formula, symmetry, case, functional, volume per atom [A^3/atom], experiment
CoS8Ti4, #12, -, r2SCAN meta-GGA, 17.7, -
Ba3Mg3SbAs2H3, R3, -, WC, 22.9, -
AlCu2S3, #8, -, MACE-MPA-0 (machine-learned potential), 18.5, -
MnPdTi2, #123, -, r2SCAN meta-GGA, 14.2, -
InGa6P7, Imm2, +0.8% biaxial strain in the (001) plane, MACE-MPA-0 (machine-learned potential), 21.9, -
rhombohedral yttrium oxide chloride, -, -, DFT-LDA, 18.1, YOCl (P4/nmm): volume 16.75 Å³/atom (diffraction)
LuSc3Al8, R3m, -, r2SCAN meta-GGA, 18.2, -
HgI6K2U, #146, -, r2SCAN+U, 51.4, -
CuAsSe2, P3m1, -, r2SCAN+rVV10, 20.8, -
Bi2Li2Na2Sr, #166, -, r2SCAN+rVV10, 27.7, -
CdO4SnZn, #51, -2% uniaxial strain along [001], r2SCAN meta-GGA, 12.8, -
UPuNiPt, F-43m, -, r2SCAN meta-GGA, 17.7, -
Cr3K3Se8Ta, #166, -, r2SCAN+rVV10, 24.6, -
SrGa2I8, C2/m, -, r2SCAN+rVV10, 45.2, -
barium metal-I, -, -, revPBE+D3, 60.8, "volume 63.44 Å³/atom (300 K, diffraction)"
Pb4MgS2Se3, R-3m, -, optB88-vdW, 27.9, -